Simulation summary

CdMg7O8 (P3m1)
functional: r2SCAN+D3(BJ)
remark: without LO-TO splitting
highest optical phonon frequency at Γ: 591 cm⁻¹

GeV4S8 (I-4m2)
functional: r²SCAN
modulus of elasticity in shear: 46.1 GPa
Young's modulus of elasticity: 111 GPa
Poisson's coefficient ν: 0.21
D_calc: 3.77 g/cm³
modulus of hydrostatic compression: 63.7 GPa
Ranganathan–Ostoja-Starzewski anisotropy index: 0.11
experiment: GeV4S8 (F-43m): bulk modulus 105 GPa (give or take 4, at room temperature, by x-ray diffraction under pressure, on a powder); GeV4S8 (orthorhombic, Imm2): density 3.942 g/cm³ (25 K, X-ray density)

LaAl4 (I4/mmm), (112) surface plane, Al-terminated, with LaAl2 beneath
functional: r²SCAN
tensile surface stress τ averaged over in-plane directions: 2.3 N/m

C5H4N2O3S2 (P-1), at a pressure of 1 GPa
functional: HSE12s
computed lowest direct band-gap energy E_dir: 3.179 eV

SrGeN2 (I-42d)
functional: HSE
computed bandgap: 4.03 eV

P21/c ZrO2(110) on Fm-3m Au(100)
functional: r2SCAN+rVV10
remark: an idealized interface; this method failed its lab check
relaxed-ion inverse interface capacitance: 1.2 m²/F
additional equivalent oxide thickness (EOT) including ionic relaxation: 0.4 Å

Ta2VB4 (Immm)
functional: r²SCAN
elastic modulus c11: 616 GPa
elastic modulus c12: 160 GPa
elastic modulus c13: 135 GPa
elastic modulus c22: 498 GPa
elastic modulus c23: 180 GPa
elastic modulus c33: 596 GPa

Sr2NiCuN (P4/mmm)
functional: r²SCAN
saturation magnetisation μ_0M_s: 0.040 T
electron spin polarisation at ε_F: 0.0 %

Sc4MgSnC2 (P-6m2)
functional: r²SCAN
average net Bader charge per Sc atom: 1.57 e
average net Bader charge per Mg atom: -0.69 e
average net Bader charge per Sn atom: -1.05 e
average net Bader charge per C atom: -2.27 e

CdZn3S3Te (P3m1), +0.75% axial strain in the [1-100] direction
functional: GGA-PBEsol
lowest Γ-point phonon frequency excluding acoustic modes (imaginary reported as negative): 37.04 cm⁻¹

PtSn2O6 (P42/mnm), temperature: 300, mass of: Pt, mass: 96.0
functional: Boltzmann equation in PET-MAD, on a structure that the potential relaxed and DFT didn't, with Pt's mass set to 96
relative coherence contribution to the lattice thermal conductivity at 300 K (BTE, machine-learned potential, mass of one element modified): 1.84 %
MLP-BTE ratio of four-phonon to total scattering for heat-conducting modes at T = 300 K, with the mass of one atomic species altered: 9.3 %
phonon mean free path at 50% cumulative lattice thermal conductivity at 300 K (BTE, machine-learning potential, one element's mass changed): 55.7 nm
a-axis phonon thermal conductivity κ_ph at T = 300 K (Boltzmann transport, machine-learned force field, one element's mass artificially changed): 22.65 W/mK
κ_L along b at 300 K (BTE, MLIP, one element's mass modified): 22.65 W/mK
c-axis κ_L at 300 K (MLIP, phonon BTE, one element's mass modified): 23.34 W/mK

MnCu6Au12 (R-3)
functional: r²SCAN
3d orbital population per Mn atom (occupied states): 5.4
centroid of the occupied Mn 3d PDOS (E_F = 0): -3.59 eV
3d orbital population per Cu atom (occupied states): 9.8
centroid of the occupied Cu 3d PDOS (E_F = 0): -2.40 eV
5d orbital population per Au atom (occupied states): 9.7
centroid of the occupied Au 5d PDOS (E_F = 0): -4.73 eV